* α-AgGaO2 (space group R-3m): LDA volume 11.6 Å3/atom; vs expt.: AgGaO2 (Pna21): volume 13.59 Å³/atom (293 K, diffraction)
* Ba2AlP2 (barium aluminum phosphide) (space group Cmc21): r²SCAN volume 30.6 Å3/atom